Simulation summary

SnGa2Na2S6 (space group Fdd2, orthorhombic) was studied in r2SCAN+rVV10, where its net moment equals 0.00 μB per atom. Within DFT (r2SCAN), Li12BaGe4 (space group Im-3) is found to have an energy of formation of -0.12 eV per atom. ZrSn4Se10 (space group P-3m1, trigonal) was studied in PBE+D3(BJ) (remark: doubtful: the gap is so narrow that the bands may be inverted), where its hole mass (harmonic mean over directions) equals 0.474 m_e. TiMoRe2 (space group Fm-3m) (wavelength: 633, thickness: 10) was studied in DFT (PBE), where its least plasma energy over polarisations equals 4.02 eV, its reflectance at 633 nm equals 57 %, its plasmonic quality −ε1/ε2 at 633 nm equals 0.00, its lightness L* equals 80, its redness a* equals 0.00 and its yellowness b* equals 0.00. Within DFT (r2SCAN), Ni2YO4 (space group I41/a, tetragonal) is found to have a volume of 10.5 Å³ per atom. CuKTe (space group P4/nmm, tetragonal) was studied in DFT (LDA), where its lowest optical phonon at the zone centre (negative if imaginary) equals -47.12 cm⁻¹. Experimentally, YPtSb (F-43m) at ambient pressure has a volume of 23.05 Å³/atom (diffraction). Within DFT (LDA), YPtSb (space group F-43m) (at 1.5 GPa) is found to have a volume of 22.4 Å³ per atom. Within DFT (LDA), Bi2Sr2Ca (space group P-3m1, trigonal) is found to have a volume of 35.9 Å³ per atom. VRb3O8 (space group I-42m, tetragonal) was studied in DFT (PBEsol), where its mean electron mass equals 3.18 electron masses. Cu2CaBa2O6 (space group I4/mmm, tetragonal) was studied in DFT (r2SCAN), where its volume equals 13.8 Å³ per atom. Within r2SCAN+rVV10, CdAg2TeI2 (space group Pmn21, orthorhombic) is found to have a density of 5.68 g/cm³ and a cohesive energy of 2.51 eV/atom. P8Cl (space group C2/m) was studied in r2SCAN+rVV10, where its shear modulus equals 16 GPa and its Young's modulus equals 42 GPa. Within r2SCAN+rVV10, for the best-conducting or the mean polarisation, Sn2CuBa (space group Cmcm, orthorhombic) is found to have an energy of the lowest plasmon for the best-conducting or the mean polarisation of 11.46 eV. In the lab, Mo2N (cubic, Fm-3m) shows a density of 9.46 g/cm³ (298 K). Within DFT (r2SCAN), Mo2N (space group P-31m) is found to have a density of 9.35 g/cm³, a cohesive energy of 5.66 eV/atom and a states at Fermi level of 0.66 per eV per atom. Within r2SCAN+rVV10, YbBr2 (space group Pnnm, orthorhombic) is found to have a net moment of 0.00 μB per atom. Within HSE06+D3, Rb2AgBiCl6 (space group Fm-3m) is found to have a net moment of 0.00 μB per atom. Within DFT (r2SCAN), NbSiAs (space group P4/nmm) is found to have a resistivity times mean free path, ρλ (along c) of 71.72 10⁻¹⁶ Ω m². A neutral N vacancy (site 2 of 8) in ordered Ge1.5Si1.5N4 (space group Cc, monoclinic) (28-atom cell, from the pure elements) was studied in DFT (PBE), where its defect formation energy equals 4.39 eV. A two-dimensional crystal of TiHfSe2Te2 (space group Pm, monoclinic) (1 layer) was studied in r2SCAN+D3(BJ), where its cleavage energy equals 0.37 J/m². In the lab, unstrained BN (cubic, F-43m) shows a thermal conductivity of 748 W/(m K) (300 K). Within DFT (PBEsol), c-BN (-1.2% uniaxial strain along [110]) is found to have a lowest optical phonon at the zone centre (negative if imaginary) of 1049 cm⁻¹, a mean lattice thermal conductivity at 300 K of 921.1 W/(m K) and a mean lattice thermal conductivity at 300 K with a single isotope of each element of 1920 W/(m K). Within DFT (r2SCAN), MoTaC (space group P31m, trigonal) is found to have a density of 12.24 g/cm³, a cohesive energy of 7.49 eV/atom and a states at Fermi level of 0.40 per eV per atom. Within DFT (PBE), Ta5W2B12 (space group Immm) is found to have an energy of formation of -0.60 eV per atom. rocksalt CsF (at 2 GPa) was studied in DFT (PBEsol), where its calculated smallest direct gap equals 5.504 eV. Mg2BaSb2 (space group P-3m1, trigonal) (+1.6% biaxial strain in the (0001) plane) was studied in DFT (PBEsol), where its lowest optical phonon at the zone centre (negative if imaginary) equals 68.69 cm⁻¹, its mean lattice thermal conductivity at 300 K equals 5.608 W/(m K), its lattice thermal conductivity across the c axis at 300 K equals 5.950 W/(m K), its lattice thermal conductivity along the c axis at 300 K equals 4.922 W/(m K) and its mean lattice thermal conductivity at 300 K with a single isotope of each element equals 5.700 W/(m K).